DFT results

| Crystal | Space group | Case | Method | Remark | Result | experiment |
|---|---|---|---|---|---|---|
| Pt5Sb | Cmmm | - | DFT-r2SCAN | - | E_f -0.10 eV/atom | - |
| CaMg2Ga | P4/nmm | - | DFT-r2SCAN | - | occupation n_4s per Ga atom 1.7; centre of gravity of the occupied Ga 4s states with respect to the Fermi energy -6.15 eV; occupation n_4p per Ga atom 3.6; centre of gravity of the occupied Ga 4p states with respect to the Fermi energy -1.77 eV | - |
| a-ZrO2–crystalline zirconium carbide interface | - | - | r2SCAN with HSE06 band edges | a learned potential made the glass; doubtful | p-type SBH 3.323 eV | - |
| CrRu2Rh2 | Cmcm | - | DFT-r2SCAN | - | density 11.33 g/cm³; signed distance to the hull of all other phases (positive above) 35 meV atom⁻¹; E_coh 5.45 eV/atom; electronic density of states at the Fermi level N(EF) 0.64 per eV per atom | - |
| Co2NiPtAl4 | R-3m | - | DFT-r2SCAN | - | μ0M 0.28 T; electron spin polarisation at εF 45 % | - |
| pectolite (NaCa2Si3O8(OH)) | - | p-type conduction | HSE06 with spin–orbit coupling | The holes are so heavy that they may hop rather than move in bands, which the calculation assumes | Seebeck coefficient at 900 K and a carrier concentration of 1e+18 cm⁻³ 861 μV/K; Seebeck coefficient at 900 K and a carrier concentration of 1e+19 cm⁻³ 663 μV/K; Seebeck coefficient at 900 K and a carrier concentration of 1e+20 cm⁻³ 464 μV/K; Seebeck coefficient at 900 K and a carrier concentration of 1e+21 cm⁻³ 265 μV/K | - |
| C18H32CdN6O8 | C2 | - | DFT-HSE06 | - | theoretical lowest direct bandgap 6.28 eV; theoretical electronic band gap Eg with SOC included 6.27 eV | - |
| CsGaUO2(PO4)2 | P-1 | - | DFT-r2SCAN | - | elastic constant C45 -2.9 GPa; elastic constant C46 -5.9 GPa; elastic constant C56 0.5 GPa | - |
| SrBi | P63/mmc | - | r2SCAN+rVV10 | - | E_f -1.01 eV/atom | - |
| TiVMo4 | P4/mmm | - | DFT-r2SCAN | - | partial DOS of Ti 3d states at EF per eV and Ti atom 0.71; partial DOS of V 3d states at EF per eV and V atom 0.73; partial DOS of Mo 4d states at EF per eV and Mo atom 0.40 | - |
| La3YSc4S12 | Pm | - | DFT-r2SCAN | - | min. optical phonon freq. at Γ (imag. as negative) 49.07 cm-1; orientationally averaged electronic relative permittivity εr,∞ 7.162; n_avg (long-wavelength limit, mean over directions) 2.676 | - |
| Mg3TeO6 | R-3 | - | DFT-r2SCAN | - | compression modulus 137 GPa | - |
| 2H-GaP | - | substitutional iridium on the gallium site (Ir(Ga)), 1 in 18 | SG4 | - | energy of substitution 1.85 eV | - |
| titanium trialuminide on top of c-BN(110) | - | - | r2SCAN with HSE06 band edges | this method failed its lab check | n-type SBH 2.79 eV; p-type SBH 2.99 eV | - |
| MgZrAgSn | Pmmm | - | DFT-r2SCAN | - | (ρλ)_max (worst transport axis) 31.8 ×10⁻¹⁶ Ω m² | - |
| CuRhGeS4 | Imma | - | DFT-r2SCAN | - | Bader volume averaged over Cu sites 14.0 Å^3; Bader volume averaged over Rh sites 13.8 Å^3; Bader volume averaged over Ge sites 10.9 Å^3; Bader volume averaged over S sites 20.5 Å^3 | - |
| Sc2Hf3N4 | P-3m1 | Hf/Sc site exchange, charge: 0 | DFT-r2SCAN | - | ΔE for site exchange of a nearby atom pair -0.25 eV | - |
| Cs2SrH4 | I4/mmm | - | sX-LDA | - | theoretical Eg^dir 3.128 eV | - |
| junction between BaHf0.75Sn0.25O3 and lead metastannate on a (001) PbSnO3 substrate | - | - | a dielectric-dependent hybrid with spin–orbit coupling | - | valence band lineup (BaHf0.75Sn0.25O3 measured from PbSnO3) -0.918 eV; theoretical energy gap of BaHf0.75Sn0.25O3 6.297 eV; theoretical energy gap of PbSnO3 3.003 eV | - |
| ZrSn3S7Te | P3m1 | +1.6% uniaxial strain along [1-100] | r2SCAN+rVV10 | - | cell length a 3.752 Å; c lattice constant 24.23 Å; density 4.540 g/cm³; mean nearest-neighbor separation 2.607 Å; d_min(Sn–first shell) 2.580 Å; longest Sn bond length in the first coordination shell 2.619 Å | - |
| PdNb2S6 | C2/m | at 1 GPa | optB88-vdW | - | theoretical E_gap 0.00 eV | - |
| (10-2)-oriented Sn2P2S6 surface | P21/c | - | r2SCAN+rVV10 | - | surface energy σ 0.28 J m⁻² | - |
| TaNiSi | C2/m | - | DFT (LDA) | - | DOS near EF (about ±0.2 eV) 0.457 states/eV per atom | - |
| m-HfO2 | - | aluminum-fluorine pair (Al(Hf)–F(O)) | DFT-r2SCAN | - | ε(+/0) − Ev -0.23 eV | - |
| Cr(NH3)3Br3 | P-1 | - | DFT-HSE06 | - | theoretical E_gap 3.45 eV | - |
| Sr2SnBiP | P21/m | - | r2SCAN+rVV10 and r2SCAN | - | electron polaron coupling constant α 0.346; polaronic binding energy of a conduction electron 7.2 meV; polaron mass for electrons 0.16 m₀; average LO phonon energy 20 meV | - |
| Sc4Cu2AgAl | R-3m | - | DFT-r2SCAN | - | density of states at the Fermi energy 0.68 per eV per atom | - |
| monolayer Mo0.75W0.25Se2 stacked on monolayer hafnium nitride iodide | - | - | r2SCAN+rVV10 with HSE06 band edges | - | conduction band lineup (Mo0.75W0.25Se2 measured from HfNI) 0.127 eV | - |
| FeGa3 | P42/mnm | - | BEEF-vdW | - | V/N 16.4 A^3/atom | volume 16.12 Å³/atom (diffraction) |
| LiH2C5O4 | P-1 | - | DFT-r2SCAN | - | effective hole mass along a direction tilted 14° from the normal to the b–c plane 4.2 m₀; effective mass of holes at an angle of 13° to [01−1] 7.6 m₀; effective mass of holes at an angle of 12° to [011] 31 m₀ | - |
| MnTi7O8(SO4)8 | P1 | - | DFT-r2SCAN | - | compression modulus 58 GPa | - |
| LaAgSnTe3 | P21/m | - | r2SCAN+rVV10 | - | B/G ratio 1.84; longitudinal sound velocity 3.21 km/s; transverse wave speed cT 1.80 km/s; average sound speed v_avg 2.01 km/s; Debye temperature θD 189 K; κph,min 0.38 W/mK | - |